DFT results

[DFT (r2SCAN)] La₃ZrZn₄ intermetallic [P4/mmm]: energy above hull = 48 meV/atom, cohesive energy = 3.20 eV/atom, states at Fermi level = 0.89 per eV per atom, unenhanced Sommerfeld coefficient = 16.80 mJ/(mol K²), density = 6.63 g/cm³
[DFT (r2SCAN)] scandium platinum germanide (ScPtGe) [P6̄2m]: energy above hull = 48 meV/atom, cohesive energy = 5.63 eV/atom, states at Fermi level = 0.27 per eV per atom, unenhanced Sommerfeld coefficient = 1.92 mJ/(mol K²), density = 9.99 g/cm³, formation energy with spin-orbit coupling = -1.094 eV/atom
[DFT (r2SCAN)] calcium nickel copper carbide (Ca₄Ni₂CuC₅) [C2/m]: energy above hull = 24 meV/atom, cohesive energy = 5.20 eV/atom, states at Fermi level = 0.18 per eV per atom, unenhanced Sommerfeld coefficient = 5.0 mJ/(mol K²), density = 3.52 g/cm³
[DFT (r2SCAN)] PdCuAg₄ intermetallic [C2/m]: energy above hull = 64 meV/atom, cohesive energy = 3.24 eV/atom, states at Fermi level = 0.28 per eV per atom, unenhanced Sommerfeld coefficient = 3.96 mJ/(mol K²), density = 10.45 g/cm³
[DFT (r2SCAN)] Ni4IrPd3 [I4/mmm]: energy above hull = 72 meV/atom, cohesive energy = 4.70 eV/atom, states at Fermi level = 0.92 per eV per atom, unenhanced Sommerfeld coefficient = 17.44 mJ/(mol K²), density = 12.05 g/cm³, formation energy with spin-orbit coupling = 0.052 eV/atom
[DFT (r2SCAN)] Zr5Zn4Si4 [I4/m]: energy above hull = 82 meV/atom, cohesive energy = 4.72 eV/atom, states at Fermi level = 0.32 per eV per atom, unenhanced Sommerfeld coefficient = 9.9 mJ/(mol K²), density = 6.25 g/cm³
[DFT (r2SCAN)] Th₂CH₂ [P3̄m1]: energy above hull = 0.0 meV/atom, cohesive energy = 5.47 eV/atom, states at Fermi level = 0.22 per eV per atom, unenhanced Sommerfeld coefficient = 2.65 mJ/(mol K²), density = 9.98 g/cm³, formation energy with spin-orbit coupling = -0.641 eV/atom
[DFT (r2SCAN)] Heusler Co₂TiSn: energy above hull = 0.0 meV/atom, cohesive energy = 4.72 eV/atom, states at Fermi level = 0.21 per eV per atom, unenhanced Sommerfeld coefficient = 2.00 mJ/(mol K²), density = 8.50 g/cm³, formation energy with spin-orbit coupling = -0.372 eV/atom; vs observed: density 8.49 g/cm³ (AlCu2Mn type, X-ray density), formation enthalpy -154 kJ/mol, or -0.398 eV/atom (powder, 298 K, high-temperature direct synthesis calorimetry)
[DFT (r2SCAN)] Y₃Pd₁₂Bi intermetallic [P4/mmm]: energy above hull = 1 meV/atom, cohesive energy = 4.71 eV/atom, states at Fermi level = 0.28 per eV per atom, unenhanced Sommerfeld coefficient = 10.7 mJ/(mol K²), density = 10.6 g/cm³, formation energy with spin-orbit coupling = -0.706 eV/atom
[DFT (r2SCAN)] La2RuIr3 [P63/mmc]: energy above hull = 43 meV/atom, cohesive energy = 6.54 eV/atom, states at Fermi level = 0.53 per eV per atom, unenhanced Sommerfeld coefficient = 7.44 mJ/(mol K²), density = 13.93 g/cm³, formation energy with spin-orbit coupling = -0.612 eV/atom
[DFT (r2SCAN)] V₃Rh₅ intermetallic [Amm2]: energy above hull = 18 meV/atom, cohesive energy = 5.57 eV/atom, states at Fermi level = 0.60 per eV per atom, unenhanced Sommerfeld coefficient = 11.36 mJ/(mol K²), density = 10.28 g/cm³
[DFT (r2SCAN)] magnesium cobalt rhodium carbide (MgCo₂RhC) [P4/mmm]: energy above hull = 101 meV/atom, cohesive energy = 4.93 eV/atom, states at Fermi level = 0.36 per eV per atom, unenhanced Sommerfeld coefficient = 4.20 mJ/(mol K²), density = 7.29 g/cm³
[DFT (r2SCAN)] ZrAg₅ intermetallic [C2/m]: energy above hull = 57 meV/atom, cohesive energy = 3.32 eV/atom, states at Fermi level = 0.46 per eV per atom, unenhanced Sommerfeld coefficient = 6.54 mJ/(mol K²), density = 9.67 g/cm³
[r²SCAN+rVV10] Y₄BiSb₂Se [P2/m]: energy above hull = 13 meV/atom, cohesive energy = 5.02 eV/atom, states at Fermi level = 0.24 per eV per atom, unenhanced Sommerfeld coefficient = 4.56 mJ/(mol K²), density = 6.45 g/cm³, formation energy with spin-orbit coupling = -1.494 eV/atom
[DFT (r2SCAN)] La₂Pd₅Cu₂Ag intermetallic [P4/mbm]: energy above hull = 41 meV/atom, cohesive energy = 4.47 eV/atom, states at Fermi level = 0.31 per eV per atom, unenhanced Sommerfeld coefficient = 7.4 mJ/(mol K²), density = 9.69 g/cm³
[DFT (r2SCAN)] TiRh5 [Cmmm]: energy above hull = 23 meV/atom, cohesive energy = 5.75 eV/atom, states at Fermi level = 1.05 per eV per atom, unenhanced Sommerfeld coefficient = 14.88 mJ/(mol K²), density = 11.2 g/cm³
[DFT (r2SCAN)] Ta6NbMo5 [Cmmm]: energy above hull = 17 meV/atom, cohesive energy = 7.02 eV/atom, states at Fermi level = 0.84 per eV per atom, unenhanced Sommerfeld coefficient = 23.6 mJ/(mol K²), density = 13.62 g/cm³, formation energy with spin-orbit coupling = -0.164 eV/atom
[r²SCAN+rVV10] TaNi2Te2Se [P21/m]: energy above hull = 6 meV/atom, cohesive energy = 4.78 eV/atom, states at Fermi level = 0.35 per eV per atom, unenhanced Sommerfeld coefficient = 4.98 mJ/(mol K²), density = 7.91 g/cm³, formation energy with spin-orbit coupling = -0.463 eV/atom
[DFT (r2SCAN)] CaAg₃Al₂ intermetallic [Cmmm]: energy above hull = 0.0 meV/atom, cohesive energy = 3.25 eV/atom, states at Fermi level = 0.32 per eV per atom, unenhanced Sommerfeld coefficient = 4.50 mJ/(mol K²), density = 5.92 g/cm³
[r²SCAN+rVV10] La₄PtTe₂Se [P2/m]: energy above hull = 17 meV/atom, cohesive energy = 5.63 eV/atom, states at Fermi level = 0.61 per eV per atom, unenhanced Sommerfeld coefficient = 11.52 mJ/(mol K²), density = 7.25 g/cm³, formation energy with spin-orbit coupling = -1.776 eV/atom
[DFT (r2SCAN)] LaYNi₃ intermetallic [Cmcm]: energy above hull = 23 meV/atom, cohesive energy = 4.71 eV/atom, states at Fermi level = 0.83 per eV per atom, unenhanced Sommerfeld coefficient = 9.80 mJ/(mol K²), density = 6.90 g/cm³
[r²SCAN+rVV10] CoPtTe4 [C2/m]: energy above hull = 9 meV/atom, cohesive energy = 3.83 eV/atom, states at Fermi level = 0.28 per eV per atom, unenhanced Sommerfeld coefficient = 3.90 mJ/(mol K²), density = 8.90 g/cm³, formation energy with spin-orbit coupling = -0.296 eV/atom
[DFT (r2SCAN)] Mg₆RhAg₃ intermetallic [P2₁/m]: energy above hull = 26 meV/atom, cohesive energy = 2.67 eV/atom, states at Fermi level = 0.32 per eV per atom, unenhanced Sommerfeld coefficient = 7.5 mJ/(mol K²), density = 5.32 g/cm³
[r²SCAN+rVV10] RbCeCoS3 [Cmcm]: energy above hull = 14 meV/atom, cohesive energy = 4.80 eV/atom, states at Fermi level = 0.35 per eV per atom, unenhanced Sommerfeld coefficient = 4.98 mJ/(mol K²), density = 4.12 g/cm³
[DFT (r2SCAN)] platinum bismuth sulfide (Pt₃Bi₂S₂) [C2/m]: energy above hull = 68 meV/atom, cohesive energy = 4.29 eV/atom, states at Fermi level = 0.23 per eV per atom, unenhanced Sommerfeld coefficient = 3.85 mJ/(mol K²), density = 11.41 g/cm³, formation energy with spin-orbit coupling = -0.294 eV/atom
[r²SCAN+rVV10] radium magnesium arsenide (Ra₃Mg₂As₄) [C2/m]: energy above hull = 4 meV/atom, cohesive energy = 3.43 eV/atom, states at Fermi level = 0.04 per eV per atom, unenhanced Sommerfeld coefficient = 0.90 mJ/(mol K²), density = 6.07 g/cm³, formation energy with spin-orbit coupling = -1.112 eV/atom
[DFT (r2SCAN)] Ag₅SbO₄ [C2/m]: energy above hull = 77 meV/atom, cohesive energy = 3.38 eV/atom, states at Fermi level = 0.12 per eV per atom, unenhanced Sommerfeld coefficient = 2.9 mJ/(mol K²), density = 8.49 g/cm³, formation energy with spin-orbit coupling = -0.544 eV/atom
[DFT (r2SCAN)] La₂Ir₂In intermetallic [Immm]: energy above hull = 42 meV/atom, cohesive energy = 5.64 eV/atom, states at Fermi level = 0.69 per eV per atom, unenhanced Sommerfeld coefficient = 8.15 mJ/(mol K²), density = 10.87 g/cm³, formation energy with spin-orbit coupling = -0.732 eV/atom
[DFT (r2SCAN)] LaAuAs2 [P4/nmm]: energy above hull = 34 meV/atom, cohesive energy = 4.18 eV/atom, states at Fermi level = 0.23 per eV per atom, unenhanced Sommerfeld coefficient = 2.20 mJ/(mol K²), density = 8.95 g/cm³, formation energy with spin-orbit coupling = -0.908 eV/atom
[DFT (r2SCAN)] Sc₂MgPd intermetallic [P4/mmm]: energy above hull = 31 meV/atom, cohesive energy = 3.94 eV/atom, states at Fermi level = 0.59 per eV per atom, unenhanced Sommerfeld coefficient = 5.56 mJ/(mol K²), density = 4.47 g/cm³
[DFT (r2SCAN)] Sr₂Fe₄CP₃ [Amm2]: energy above hull = 110 meV/atom, cohesive energy = 4.55 eV/atom, states at Fermi level = 0.32 per eV per atom, unenhanced Sommerfeld coefficient = 7.6 mJ/(mol K²), density = 5.07 g/cm³
[DFT (r2SCAN)] SrYPd₂Ga₂ intermetallic [P3̄m1]: energy above hull = 24 meV/atom, cohesive energy = 4.11 eV/atom, states at Fermi level = 0.59 per eV per atom, unenhanced Sommerfeld coefficient = 8.34 mJ/(mol K²), density = 6.59 g/cm³